Simulation summary

ruthenium(IV) oxide in Pa-3
functional: r²SCAN
bulk modulus divided by modulus of rigidity: 1.68
compressional wave velocity: 7.86 km/s
sound velocity vT (shear mode): 4.53 km/s
average sound speed v_avg: 5.03 km/s
Debye temperature TD: 707 K
glass limit of κ_lat: 2.1 W m-1 K-1
measured: RuO2 (P42/mnm): Debye temperature 650 K (calorimetric, heat capacity at 0.54-10 K)

CuIrF6 in P-1, 193Ir Mössbauer spectrum
functional: r²SCAN
Ir IS vs. Ir metal: -1.80 mm/s